First-principles data

1. hexagonal La2O2S in P-3m1, at 16 GPa: DFT (PBEsol) relative volume change -10.86 %
2. tetragonal barium monoaluminate in I-4: HSE06 hybrid DFT theoretical smallest direct gap 5.86 eV [experimental value: BaAl2O4 (P63): optical gap = 6.5 eV (roughly, at 10 K, by ultraviolet excitation spectroscopy, on a powder)]
3. trigonal TiPtAl2 in P3m1: DFT (PBEsol) lowest optical-branch frequency at the BZ center (negative for an imaginary mode) 92.41 cm-1
4. orthorhombic AlSCl in Pmn2_1: r2SCAN+rVV10 total magnetic moment per atom 0.00 μB per atom
5. rhombohedral SnSiO3 in R-3: r2SCAN+rVV10 total magnetic moment per atom 0.00 μB per atom
6. hexagonal EuScNbB6 in P6mm: r2SCAN meta-GGA theoretical band gap Eg 0.00 eV
7. Th2PoTe in Fm-3m: PBEsol with the coupling to phonons linear specific heat coefficient 4.90 mJ/(mol K²)
8. tetragonal NbGeSb in P4/nmm: r2SCAN+rVV10 calculated density 8.39 g/cm3, energy relative to the most stable decomposition products -50 meV/atom, cohesive energy 4.95 eV/atom, density of states at the Fermi level 0.22 per eV per atom
9. ceria (cerium(IV) oxide) in Fm-3m, at 6 GPa: DFT-LDA theoretical band gap Eg 2.05 eV [experimental value: CeO2 (fluorite, Fm-3m) at ambient pressure: band gap = 3.2 eV (single crystal, UV-visible absorption)]
10. monoclinic HfZrS2Te2 in Pm, nanosheet, 1L nanosheet: optB88-vdW cleaving energy 0.37 J/m2
11. tetragonal strontium selenogallate in P4/nbm: r2SCAN meta-GGA volume 27.1 Å3/atom
12. cubic lead difluoride in Fm-3m: DFT-LDA theoretical band gap Eg 4.25 eV [experimental value: band gap = 5.0 eV (cubic)]
13. hexagonal ThCuGa in P6_3/mmc: r2SCAN meta-GGA calculated density 9.61 g/cm3, cohesive energy 4.68 eV/atom, density of states at the Fermi level 0.52 per eV per atom
14. Ti2Ga2SnGe in P4mm: SevenNet-l3i5 (machine-learned potential) lowest optical-branch frequency at the BZ center (negative for an imaginary mode) 76.40 cm-1
15. monoclinic Na2ZnNiO4 in P2/c: r2SCAN meta-GGA calculated density 4.85 g/cm3, energy relative to the most stable decomposition products -21 meV/atom, cohesive energy 3.92 eV/atom
16. hexagonal RbCdP in P-6m2, element: Rb: PBEsol, harmonic single-axis r.m.s. vibration amplitude of rubidium at 298 K calculated with the PBEsol functional 0.150 angstrom